First-principles data

Rh3CoY4 (space group P4/mmm); r2SCAN; shear elastic modulus: 42.9 GPa; Young's modulus: 113 GPa; Poisson's ratio (μ): 0.32; calculated density: 7.56 g/cm3; bulk modulus B: 104 GPa; universal anisotropic index: 0.05
KSr4B3O9 (space group Ama2), free carriers (electrons); HSE06 + spin-orbit coupling; Seebeck coefficient at 600 K and a carrier concentration of 1e+18 cm⁻³: -495 μV K⁻¹; Seebeck coefficient at 600 K and a carrier concentration of 1e+19 cm⁻³: -299 μV K⁻¹; Seebeck coefficient at 600 K and a carrier concentration of 1e+20 cm⁻³: -125 μV K⁻¹
WZnN2 (space group P63/mmc); PET-OMAD-S (machine-learned potential); Voigt–Reuss–Hill shear modulus: 87.15 GPa; isotropic Young's modulus in the Voigt–Reuss–Hill (VRH) scheme: 236.3 GPa; elastic modulus C11: 512.2 GPa; elastic modulus C12: 215.4 GPa; elastic modulus C13: 138.8 GPa; elastic modulus C33: 458.5 GPa
RuY2O6 (space group C2); r2SCAN (remark: the magnetic order is undecided); net spin moment: 0.22 μ_B/atom
LiTl3S2 (space group C2/m); r²SCAN+rVV10; ΔE_hull: 36 meV atom⁻¹; atomisation energy per atom: 3.13 eV per atom; calculated density: 7.13 g/cm3; formation energy per atom including spin-orbit coupling: -0.602 eV per atom
orthorhombic magnesium silicon nitride; r²SCANh (remark: without LO-TO splitting); top zone-centre optical mode: 981 1/cm; vs lab value: highest zone-centre phonon 1026 cm⁻¹ (wurtzite-derived orthorhombic, powder, Raman)
Nb3Ta2Ti (space group P4/mmm), +3% uniaxial deformation along [110]; PBEsol; wavenumber of the lowest-lying optical phonon at the Brillouin zone centre (negative if imaginary): 48.44 1/cm
3C-carborundum, Sn_i diffusion, 2+ charge state; RPA+ on r²SCAN's orbitals (remark: The final single points moved r2SCAN's barrier by +0.29 eV, so it depends on the k-points, or on which electronic state a run finds; In r2SCAN another form that isn't compact lies up to 0.3 eV below the one that the barrier counts from; At the lowest form or the saddle a carrier is only weakly bound, and spreads over much of the supercell; At the highest saddle the closed shell isn't the lowest electronic state; r2SCAN's gap at that k-point is only 0.30 eV in one structure, and the RPA is unsure at small gaps; this method missed its lab check); migration energy for three-dimensional diffusion: 3.85 eV
alpha-aluminum(III) oxide, copper interstitial defect; HSE06 (remark: the host may rearrange around Cu_i(-1)); (1+/1-) thermodynamic transition level above the valence band edge: 7.24 eV; (1+/1-) thermodynamic transition level below the conduction band edge: 0.87 eV
Ru2ScSb (space group Fm-3m), Sb-121 Mossbauer data; r2SCAN; isomer shift (IS) at the Sb site relative to InSb: 3.62 mm/s; quadrupole coupling eQV_zz at the Sb site: 0.00 mm/s
Co2IrPd (space group P4/mmm); r2SCAN; interband ε2 at 3 eV: 14; interband ε2 at 5 eV: 6.3
LaKBr4 (space group P4/mmm); HSE06; computed Eg (direct): 4.448 eV; Voigt–Reuss–Hill shear modulus: 11.02 GPa; isotropic Young's modulus in the Voigt–Reuss–Hill (VRH) scheme: 28.67 GPa; elastic modulus C11: 48.54 GPa; elastic modulus C12: 28.98 GPa; elastic modulus C13: 9.94 GPa
Zn3Pd2 (space group P-3m1), +3% (0001) biaxial strain; SevenNet-0 (machine-learned potential); atomic volume: 17.2 Å³/atom
AuHf4C2As (space group P-6m2); r2SCAN; calculated density: 13.02 g/cm3; average nearest-neighbor distance: 2.435 Å; cell parameter a: 3.367 Å; unit-cell parameter c: 13.12 Å; mean Hf-site bond distance (CN = 3): 2.314 Å
Y7Au2Se2 (space group Imm2); r2SCAN; net spin moment: 0.25 μ_B/atom
Ni2WSi3 (space group Pmc21); r2SCAN; calculated density: 8.330 g/cm3; average nearest-neighbor distance: 2.301 Å; cell parameter a: 3.431 Å; b lattice parameter: 8.642 Å; unit-cell parameter c: 5.183 Å; average distance from W to its 10 nearest neighbors: 2.618 Å